First-principles data

crystal, space group, method, result, experimental value
SRO (SrRuO3), Cmmm, DFT (r2SCAN), energy above hull 96 meV/atom; cohesive energy 5.28 eV/atom; states at Fermi level 0.27 per eV per atom; unenhanced Sommerfeld coefficient 3.20 mJ/(mol K²); density 6.53 g/cm³, "SrRuO3 (Pnma): Sommerfeld coefficient 30 mJ/(mol K²) (from 1 to 7 K, by relaxation calorimetry, on a polycrystal); SrRuO3 (orthorhombic, Pnma): density 6.484 g/cm³"
Ta4FeSi, P4/mcc, DFT (r2SCAN), energy above hull 43 meV/atom; cohesive energy 7.17 eV/atom; states at Fermi level 0.69 per eV per atom; unenhanced Sommerfeld coefficient 9.72 mJ/(mol K²); density 13.99 g/cm³; formation energy with spin-orbit coupling -0.321 eV/atom, -